Calculated properties

When the La-Au-Al compound La$_{2}$AuAl$_{7}$ (P4mm) is calculated with HISS, the bulk modulus K is 85 GPa. We ran r²SCAN+rVV10 on chalcopyrite zinc silicon phosphide and found that its bulk modulus K is 96 GPa. In experiments on it, the bulk modulus is 97.5 GPa (powder). When Li$_{4}$CuNb$_{5}$O$_{10}$ (lithium copper niobium oxide) (P$\bar{6}$m2) is calculated with r²SCAN+U, the bulk modulus K is 170 GPa. When Ti$_{2}$TaC$_{2}$Sb$_{2}$ (R$\bar{3}$m) is calculated with r²SCAN, the bulk modulus K is 57 GPa. We ran r²SCAN on LaIr3AuB (P6/mmm) and found that its bulk modulus K is 201 GPa. When the Sc-Mn-Rh compound ScMnRh$_{2}$ (P4/mmm) is calculated with r²SCAN, the bulk modulus K is 159 GPa. We ran r²SCAN on Ca3HgF8 (Pm-3m) and found that its bulk modulus K is 94 GPa. When the Zr-Fe-Ga compound Zr$_{4}$FeGa (P4/mcc) is calculated with GGA-PBEsol, the bulk modulus K is 113 GPa. We ran GGA-PBEsol on GdScO$_{2}$ (gadolinium scandium oxide) (R$\bar{3}$m) and found that its bulk modulus K is 119 GPa. When the Hf-Co-Ni-Sn compound HfCoNiSn (F$\bar{4}$3m) is calculated with r²SCAN, the bulk modulus K is 160 GPa. When Ga$_{5}$As$_{3}$S$_{3}$ (Pmm2) is calculated with r²SCAN, the bulk modulus K is 51 GPa. We ran r²SCAN on WP$_{4}$ (tungsten phosphide) (C2/c) and found that its bulk modulus K is 152 GPa. When BaMn2O(PO4)2 (C2) is calculated with r²SCAN+U, the bulk modulus K is 66 GPa. We ran rVV10 on C$_{5}$H$_{4}$Br$_{2}$OS$_{2}$ (C2/c) and found that its bulk modulus K is 15 GPa. When petzite (AuAg3Te2) is calculated with r²SCAN, the bulk modulus K is 46 GPa. In the lab, AuAg3Te2 (I4132) shows a bulk modulus of 52 GPa (cubic petzite, powder, high-pressure XRD). When Ba$_{7}$CaIr$_{2}$O$_{12}$ (barium calcium iridium oxide) (R32) is calculated with r²SCAN, the bulk modulus K is 96 GPa.